| Formula | Space group | System | Method | Remark | Result | expt. |
|---|---|---|---|---|---|---|
| AgMn<sub>4</sub>Se<sub>8</sub> | F-43m | - | DFT (r2SCAN) | - | bulk modulus B 49 GPa | - |
| Zr<sub>5</sub>Fe<sub>2</sub>Sb | I4/mcm | - | DFT (r2SCAN) | - | magnetic moment 0.0 Bohr magnetons per atom | - |
| yttrium(III) selenide (Y<sub>2</sub>Se<sub>3</sub>) | Fddd | - | r²SCAN and r²SCAN+rVV10 | - | ε<sub>∞</sub> 6.32; ε<sub>ion</sub> 8.42; refractive index n 2.51; double refraction 0.044; R (below E<sub>g</sub>) 0.186; high-frequency polarizability α<sub>∞</sub> 21.8 Å³ per formula unit | - |
| MoCrRh6 | P4/mmm | - | DFT (r2SCAN) | - | mean atoms-in-molecules (AIM) basin volume for Mo 12.4 Å^3; mean atoms-in-molecules (AIM) basin volume for Cr 9.8 Å^3; mean atoms-in-molecules (AIM) basin volume for Rh 14.7 Å^3 | - |
| CsZnBr<sub>3</sub> | C2/m | - | r²SCAN+rVV10 | - | bulk modulus B 13 GPa | - |
| TiCoSi | P-62m | nickel on the cobalt site (Ni<sub>Co</sub>), 1 of 9 replaced | DFT (r2SCAN) | - | density of electronic states g(E) within roughly 0.4 eV on either side of the Fermi level 0.630 states/eV per atom | - |
| CuB2O4 | I-42d, no. 122 | - | r²SCAN and HSE06 | - | ε<sub>∞</sub> 3.15; ε<sub>ion</sub> 2.72; refractive index n 1.77; double refraction 0.023; R (below E<sub>g</sub>) 0.078; high-frequency polarizability α<sub>∞</sub> 6.16 Å³ per formula unit | refractive index = 1.75 (at 589 nm), size of the birefringence = 0.0031 (at 800 nm, 293 K, static birefringence at the 1.55 eV probe energy) |
| Sr2CdUS5 | Cmc21 | - | r²SCAN+rVV10 | - | ΔE<sub>f</sub> -1.9 eV atom⁻¹ | - |
| CsKMgPb | Ama2 | - | PET-OMAD-S (machine-learned potential) | - | atomic volume 43 Å³/atom | - |
| Nb<sub>6</sub>Mo<sub>2</sub>WPt<sub>3</sub> | Immm | - | rev-vdW-DF2 | doubtful: the cells may differ in a second way, such as a distortion that only some of them made, so their differences needn't come from the stated change | density of electronic states g(E) within roughly 0.4 eV on either side of the Fermi level 1.028 states/eV per atom | - |
| La<sub>3</sub>InGe<sub>2</sub> | Immm | - | DFT (r2SCAN) | - | ΔE<sub>f</sub> -0.8 eV atom⁻¹ | - |
| CoRu<sub>5</sub>Ir<sub>6</sub> | Immm | 193Ir Mössbauer spectrum | DFT (r2SCAN) | - | ⟨δ⟩ relative to Ir metal 0.78 mm/s | - |